Simulation summary

Measurements on unstrained AuSn4 (Aea2) find a volume of 24.84 Å³/atom (diffraction). Calculations on eta-AuSn4 (space group Ccce) (-1.6% uniaxial strain along [001]) with r2SCAN+SOC yield an atomic volume of 25.3 Å³ per atom.